Simulation summary

Within r²SCAN, CaCo4Sn6 (I-42m, #121) is found to have a worst-axis resistivity scaling figure of merit ρ0 × λ of 41.7 ×10⁻¹⁶ Ω m². In the lab, ZrPtSi (Pnma) shows a = 6.597, b = 3.902, c = 7.539 Å (quoted from experiment, on the paper's own axes). ZrPtSi (Pnma, #62) (uniaxial [100] strain of +2.4%) was studied in r²SCAN, where its unit-cell edge length a equals 6.791 angstrom, its lattice parameter b equals 3.877 angstrom, its c-axis length equals 7.531 angstrom, its density ρ equals 10.53 g cm⁻³, its mean NN distance equals 2.571 angstrom and its minimum distance from Pt to its nearest neighbors equals 2.467 angstrom. Within r²SCAN, BaLu2S4 (Pnma, #62) is found to have an occupied S 3p band center relative to the valence band maximum of -1.87 eV. Co2VGe (Fm-3m, #225) was studied in r²SCAN, where its atomic volume equals 12 Å3/atom. Within r²SCAN, La2ReOs2B5 (C2, #5) is found to have an average Bader volume per La atom of 21.5 Å³, an average Bader volume per Re atom of 20.3 Å³, an average Bader volume per Os atom of 18.2 Å³ and an average Bader volume per B atom of 9.5 Å³. Within r²SCAN, TiVMo6 (P4/mmm, #123) is found to have an average DOS within approximately ±0.2 eV of the Fermi level of 0.560 states/eV per atom. Within r²SCAN+rVV10, a-Ta2O5–ZrO2–SiO2 (69.5 mol% Ta2O5, 16.9 mol% ZrO2, 13.6 mol% SiO2) (remark: a learned potential made the glass) is found to have an average O Born effective charge Z* of -2.43 e, an average Si Born effective charge Z* of 4.08 e, an average Ta Born effective charge Z* of 6.11 e and an average Zr Born effective charge Z* of 5.52 e. La3MgAl (Cmcm) was studied in r²SCAN, where its lanthanum 5d density of states at the Fermi energy per eV per lanthanum atom equals 0.76, its lanthanum 4f density of states at the Fermi energy per eV per lanthanum atom equals 0.092 and its aluminum 3p density of states at the Fermi energy per eV per aluminum atom equals 0.34. Mn on Mg's site in MgHgTe2 (I-42d) was studied in r²SCAN+rVV10 with HSE06 band edges, where its (0/+) CTL above the VBM equals 0.04 eV and its (0/+) CTL below the CBM equals 1.59 eV. Within r²SCAN, BaPdScS3 (Cmcm, #63) is found to have a single-crystal elastic constant C12 of 54.6 GPa, a single-crystal elastic constant C22 of 94.4 GPa, a single-crystal elastic constant C23 of 41.4 GPa and a single-crystal elastic constant C33 of 115 GPa. Within r²SCAN, Ta4FeP (P4/mcc, #124) is found to have a centroid of the Ta-projected phonon DOS of 127 cm^-1, a centroid of the Fe-projected phonon DOS of 213 cm^-1 and a centroid of the P-projected phonon DOS of 317 cm^-1. Cs4Ca3H10 (I4/mmm) was studied in HSE06, where its computed bandgap energy equals 4.1 eV. Within r²SCAN, Hg3OCl4 (P213, #198) is found to have an average net Bader charge per Hg atom of 0.98 e, an average net Bader charge per O atom of -0.94 e and an average net Bader charge per Cl atom of -0.50 e. Within HSE06 + SOC, conduction electrons in ordered Ga0.5Al0.5F3 (R-3, #148) is found to have a Seebeck coefficient at 600 K and a carrier concentration of 1e+18 cm⁻³ of -510 μV/K, a Seebeck coefficient at 600 K and a carrier concentration of 1e+19 cm⁻³ of -314 μV/K and a Seebeck coefficient at 600 K and a carrier concentration of 1e+20 cm⁻³ of -136 μV/K. Mg2Zn3Al (R-3m, #166) was studied in r²SCAN, where its volume-normalized absorption cross section of a small nanosphere in water (400–700 nm) equals 6.5 μm²/μm³ and its volume-normalized absorption cross section of a small nanosphere in water (700–1350 nm) equals 1.8 μm²/μm³. When KHSeO3 (phase not stated) is measured, the formation enthalpy is -773.49 kJ/mol (polycrystal, 298.15 K, solution calorimetry). KHSeO3 (P-1, #2) was studied in PBEsol, where its ΔEf equals -1.3 eV/atom. Within r²SCAN with HSE06 band edges, WGe2/Si(111) is found to have a Schottky barrier Φn of 0.677 eV and a Schottky barrier Φp of 0.442 eV. Within r²SCAN with HSE06 band edges, O vacancy in SiO2 (C2221) (site 8c at 0.16 0.22 0.95, in the growth that favours it most) (remark: further charges may be stable; From another starting structure this defect rearranged the whole cell, so a lower form exists, its energies are upper limits, and its levels may be wrong) is found to have a formation energy ΔEf with the Fermi level at the center of the bandgap of 1.10 eV. Within r²SCAN+rVV10, SnAs2 (Pbam, #55) is found to have an atomic volume of 27 Å3/atom. Within r²SCAN, Ti2FeCoNi2GaAl (Pmm2, #25) (superlattice period 1 + 1) (remark: doubtful: it includes the strain energy of another functional's geometry) is found to have a ΔEf of -0.5 eV/atom. Conduction electrons in InSiTe3 (C2/m, #12) was studied in HSE06 + SOC, where its Seebeck coefficient at 900 K and a carrier concentration of 1e+18 cm⁻³ equals -484 μV/K, its Seebeck coefficient at 900 K and a carrier concentration of 1e+19 cm⁻³ equals -463 μV/K, its Seebeck coefficient at 900 K and a carrier concentration of 1e+20 cm⁻³ equals -273 μV/K and its Seebeck coefficient at 900 K and a carrier concentration of 1e+21 cm⁻³ equals -107 μV/K. antifluorite Na2Se (lattice parameters and atomic positions from r2SCAN+rVV10) was studied in evGW0, where its computed minimum vertical gap between the valence and conduction bands equals 4.49 eV. CaSbCl6 (C2/m, #12) was studied in r²SCAN+rVV10, where its atomic volume equals 28 Å3/atom. Sr3P2O2S6 (P-3m1, #164) was studied in r²SCAN shifted to the HSE06 gap, where its ordinary index no at 589 nm (E ⊥ c) equals 2.15 and its nc(589 nm) equals 2.01.